Simulation summary

Calculations on C11H9CeN2O7 (P-1) with r²SCAN+rVV10 yield a ΔH_f of -0.78 eV per atom.
With r²SCAN, we obtain for Mg2RhGe (P63/mmc) a real part ε_1 of the complex permittivity for 633 nm light of -1.0 and an imaginary relative permittivity (2nk) at 633 nm of 16.
With r²SCAN+D3(BJ), we obtain for BiScSb2S6 (R3m) an average volume per atom of 24.0 Å3/atom.
Calculations on SrCaTeSe (R3m) (temp. 300 K) with r²SCAN+rVV10 yield an intragrain lattice thermal conductivity along a for a grain size of 100 nm of 3.8 W/m-K, a grain-interior phonon thermal conductivity parallel to b at 100 nm grain size of 3.8 W/m-K and a lattice thermal conductivity κ_L of an individual 100 nm crystallite along the c axis of 4.0 W/m-K.
Calculations on cubic NiO with r²SCAN+U yield a gravimetric heat capacity (T = 300 K) of 0.550 J/(g K).
With r²SCAN+rVV10, we obtain for Sb2Te2S (R-3m) a pressure coefficient of the highest-frequency mode of -0.5 cm-1/GPa, a Gruneisen parameter of the highest phonon mode of -0.07, a minimum mode Grüneisen parameter γ_min (ω ≥ 50 cm-1) of -0.07 and a bulk modulus of elasticity of 29 GPa.
With r²SCAN, we obtain for K2GePoO6 (R3) an energy offset between the first and second valence bands of 0.01 eV.
Calculations on Ca2CuZn2P3 (P63/mmc) with r²SCAN (remark: without LO-TO splitting) yield a highest phonon wavenumber at q = 0 (without LO–TO splitting) of 323 cm^-1.
Calculations on La8Zn2Si (C2/m) with r²SCAN yield a G of 12.7 GPa, an elastic modulus (E) of 33.9 GPa, a Poisson ratio of 0.34, a crystal density of 6.25 g/cm3, a bulk modulus of elasticity of 34.3 GPa and an A^U of 1.6.
With r²SCAN, we obtain for TaNbRhCu (Pmmm) a main component V_zz of the EFG tensor at Ta of 3.59 ×10²¹ V/m², a quadrupole asymmetry parameter for tantalum of 0.09, an abs(C_Q) for Ta of 275 MHz, a highest-frequency Ta NQR line of 59.0 MHz, a main component V_zz of the EFG tensor at Nb of 0.79 ×10²¹ V/m² and a quadrupole asymmetry parameter for niobium of 0.19.
Calculations on Li4Mn3VS8 (R-3m) with HSE yield a theoretical band gap in one spin channel of 2.61 eV.
With r²SCAN, we obtain for the (110) surface plane of In4SnTe5 (I4/mmm) (12.4 Å thick film) an E_surf of 0.19 J m-2.
With r²SCAN+rVV10, we obtain for 3C-AlN an average volume per atom of 10.4 Å3/atom. As measured, AlN (P63mc) has a volume of 10.43 Å³/atom (diffraction).
Calculations on the (100) surface plane of Ta6SnSb (Pm-3) (terminated by Ta2Sb over Ta and, on the other side, terminated by Ta over Ta2Sn) with r²SCAN yield a γ_avg of 2.36 J m-2 and an average of the principal surface stresses (mean of both faces, tension positive) of 2.4 N/m.
Calculations on the (010) surface plane of CsOsNO3 (Pnma) (3.6 Å thick film) with HSE yield an E_vac − E_VBM of 7.72 eV.
With HSE, we obtain for the (130) surface plane of BaCuScSeS2 (Cmcm) (terminated by Cu over Ba, from the bulk band edges) an E_vac − E_VBM of 4.21 eV.